DFT results

When Mo3Se4 (R-3) (at 600 K) is calculated with r2SCAN, the force from third-order IFCs as % of that from second-order IFCs at classical thermal displacements is 26, the 4ph percentage of the scattering rate of heat-carrying modes is 5 and the coherences' conductivity κ_C as a percentage of total lattice thermal conductivity is 9.
When a configurationally random alloy of LaTi₀.₅Co₀.₅O₃ (Pnma, no. 62) is calculated with HSE06, the calculated band gap is 2.70 eV.
We ran r2SCAN on LaPd2Sb2 (I4/mmm) and found that its interband imaginary permittivity ε″ at 3 eV is 8.4 and its interband imaginary permittivity ε″ at 5 eV is 8.1.
When Ca₂MnRh₃As₄ (P4̄m2, no. 115) is calculated with r2SCAN, the Mn 3d PDOS per atom integrated over occupied states is 5.6, the E_F-referenced center of mass of the occupied Mn 3d partial DOS is -3.13 eV, the Rh 4d PDOS per atom integrated over occupied states is 8.4, the E_F-referenced center of mass of the occupied Rh 4d partial DOS is -2.76 eV, the As 4s PDOS per atom integrated over occupied states is 1.7 and the E_F-referenced center of mass of the occupied As 4s partial DOS is -11.75 eV.
When CuInS2 (R3m) is calculated with r2SCAN, the formation enthalpy is -0.57 eV atom⁻¹. Experiment gives CuInS2 (I-42d) a formation enthalpy of -222 kJ/mol (from 902 to 1,110 K, by Knudsen-cell mass spectrometry).
We ran r2SCAN on MgCrTeO6 (P-31c) and found that its K_0 is 186 GPa.
We ran r2SCAN+rVV10 on amorphous Ge21Te79 (remark: a learned potential made the glass) and found that its constant-volume specific heat (harmonic approximation, 100 K) is 0.174 J/(g K), its constant-volume specific heat (harmonic approximation, 150 K) is 0.194 J/(g K), its constant-volume specific heat (harmonic approximation, 200 K) is 0.202 J/(g K), its constant-volume specific heat (harmonic approximation, 250 K) is 0.207 J/(g K), its constant-volume specific heat (harmonic approximation, 300 K) is 0.209 J/(g K) and its constant-volume specific heat (harmonic approximation, 400 K) is 0.212 J/(g K).
When CoMoO₃(SeO₃)·H₂O (P1̄, no. 2) is calculated with r2SCAN+U, the shear modulus of elasticity is 33.0 GPa, the elastic modulus (E) is 83.7 GPa, the Poisson's coefficient ν is 0.27, the ρ_calc is 4.26 g cm⁻³, the K is 53.4 GPa and the A_U is 1.1.
We ran r2SCAN+rVV10 on Li₂BaGeTeS₃ (Cm, no. 8) and found that its effective hole mass along a direction tilted 19° from the normal to the b–c plane is 0.58 m_0, its effective mass of holes in the b direction is 1.1 m_0 and its effective hole mass along a direction tilted 19° from the c axis is 2.3 m_0.
We ran r2SCAN on Ca₅Bi₆O₈Cl₁₂ (Immm, no. 71) and found that its electric field gradient (EFG) V_zz at oxygen nuclei is -4.98 ×10²¹ V/m², its O-site field-gradient asymmetry parameter is 0.37, its magnitude of e²qQ/h at the O site is 3.08 MHz and its highest NQR transition frequency for O is 0.902 MHz.
We ran MACE-MPA-0 (machine-learned potential) on 3R-CuAlO₂ and found that its formation enthalpy is -2.21 eV atom⁻¹.
When the (100) surface of L12 ScIr3 (Pm-3m) (ending in ScIr over 2 Ir) is calculated with r2SCAN, the E_vac − E_F is 4.45 eV.
We ran r2SCAN on CuAmW₂O₈ (P1̄, no. 2) and found that its closest W–O contact distance is 1.75 Å, its closest Cu–O contact distance is 1.87 Å and its closest Am–O contact distance is 2.34 Å.
We ran r2SCAN+rVV10 on RbCaAs (P4/nmm, no. 129) (600 K) and found that its 50% quantile of the κ_L-weighted phonon frequency distribution for a 100 nm grain size is 75 cm^-1 and its 90% quantile of the κ_L-weighted phonon frequency distribution for a 100 nm grain size is 207 cm^-1.
We ran r2SCAN+U on CoBPO₄(OH)₂ (P3₁21, no. 152) and found that its magnetic moment is 0.27 μ_B/atom.
When Tm₃Cu₄Sn₄ (C2/m, no. 12) is calculated with r2SCAN, the orbital-resolved DOS at E_F for Tm 5d (eV⁻¹ per Tm atom) is 0.36, the orbital-resolved DOS at E_F for Cu 3d (eV⁻¹ per Cu atom) is 0.066, the orbital-resolved DOS at E_F for Sn 5s (eV⁻¹ per Sn atom) is 0.012 and the orbital-resolved DOS at E_F for Sn 5p (eV⁻¹ per Sn atom) is 0.17.
When SrCuF₅ (C2/c, no. 15) is calculated with r2SCAN (remark: has imaginary modes), the most negative vibrational frequency of the lattice is -16 cm^-1, the maximum phonon frequency is 620 cm^-1 and the zone-center wavenumber ν_LO of the highest longitudinal mode is 620 cm^-1.
We ran r2SCAN on Au₆InAl₂ (C2/c, no. 15) and found that its calculated band gap is 0.00 eV.
We ran PBEsol on LaYTa₂O₈ (P2, no. 3) (under biaxial strain of +2.4% in the (001) plane, other dimensions fixed) and found that its softest optical mode frequency at q = 0 (negative if unstable) is 65.69 cm^-1, its ε_∞ (isotropic average) is 4.670 and its static refractive index n(0) averaged over directions is 2.161.
We ran r2SCAN on WMo6Cr (P4/mmm) and found that its W 5d PDOS per atom integrated over occupied states is 4.8, its E_F-referenced center of mass of the occupied W 5d partial DOS is -3.07 eV, its Mo 4d PDOS per atom integrated over occupied states is 5.2, its E_F-referenced center of mass of the occupied Mo 4d partial DOS is -2.96 eV, its Cr 3d PDOS per atom integrated over occupied states is 5.0 and its E_F-referenced center of mass of the occupied Cr 3d partial DOS is -2.24 eV.
When La₂CoMnO₆ (C2/m, no. 12) is calculated with r2SCAN (remark: with a line 85% as strong at 553 cm⁻¹), the phonon frequency with the largest IR intensity is 414 cm^-1.
We ran r2SCAN on Hf₄CN₃ (Pm3̄m, no. 221) and found that its maximum phonon frequency is 636 cm^-1, its mean phonon frequency is 330 cm^-1, its Debye temperature from the first moment of the phonon density of states is 633 K, its largest gap in the vibrational density of states (VDOS) is 254 cm^-1, its zero-point energy (ZPE) is 61.4 meV per atom and its specific heat at constant volume at 298 K is 0.204 J/(g K).
When CdSeO4 (Pmn21) is calculated with r2SCAN, the cell volume per atom is 13.5 Å^3/atom.
We ran PBEsol+SOC on NpP (Pm3̄m, no. 221) and found that its calculated band gap is 0.00 eV.